Formula, Space group, Case, measured, Method, Remark, Result
intermetallic AgPd, P4/mmm, 3/3 superlattice, -, r2SCAN meta-GGA, -, ρ(300 K) 9 micro-ohm cm
intermetallic Sc2TiCo2, C2/c, -, -, r2SCAN meta-GGA, -, largest magnetic moment from the spin density integrated over an atomic sphere 0.17 μB; mean spin splitting ⟨ΔEs⟩ of the filled bands (topmost 1 eV) 0.029 eV; average spin splitting within 1 eV above the conduction band minimum 0.021 eV; ΔE (lowest non-altermagnetic order minus lowest altermagnetic order) -1.8 meV per magnetic atom
beta-WB, Cmcm, -, "Young's modulus 608 GPa (β, orthorhombic Bf CrB-type), density 16 g/cm³ (β); WB (I41/amd): bulk modulus 381 GPa (powder, radial X-ray diffraction in a diamond anvil cell to 36 GPa)", r2SCAN meta-GGA, -, shear elastic modulus 209 GPa; elastic modulus (E) 525 GPa; Poisson's ratio 0.26; theoretical density 15.6 g cm⁻³; bulk modulus 361 GPa; universal elastic anisotropy (AU) 0.19
cubic SiP2O7, Pa-3, -, "density 3.232 g/cm³ (cubic high-temperature form, X-ray density, X-ray powder diffraction)", r2SCAN meta-GGA, -, ΔE_hull 39 meV per atom; atomisation energy per atom 5.60 eV per atom; theoretical density 2.99 g cm⁻³
ordered ZrS1.25Te0.75, Pm, -, -, rev-vdW-DF2, -, electronic DOS in a window of about ±0.4 eV centered on the Fermi energy 0.206 states/eV per atom
cesium thallium fluoride CsTlF3, Fm-3m, "(111) facet, alt. termination", -, r2SCAN+rVV10, may be polar, specific surface energy 0.5 J m⁻²
iridium vanadium oxide IrVO5, C2/c, -, -, "PBEsol+DMFT at 600 K, paramagnetic", -, DFT+DMFT mass enhancement factor 1.00; Sommerfeld coefficient γ per formula unit from DMFT 2.7 mJ/(mol K²); highest DMFT-calculated instantaneous local moment along the quantization axis 1.48 μB; largest dynamically screened local magnetic moment along a single axis in the paramagnetic phase (DMFT) 0.03 μB; PM-phase electronic gap within DMFT 0.0 eV
cesium silver fluoride Cs2AgF6, I4/mmm, -, -, r2SCAN meta-GGA, -, Vzz at the Cs nucleus -0.46 ×10²¹ V/m²; ηQ(Cs) 0.01; absolute value of the nuclear quadrupole coupling constant of cesium 0.038 MHz; highest ν_NQR(Cs) 0.008 MHz; Vzz at the Ag nucleus 19.1 ×10²¹ V/m²; ηQ(Ag) 0.00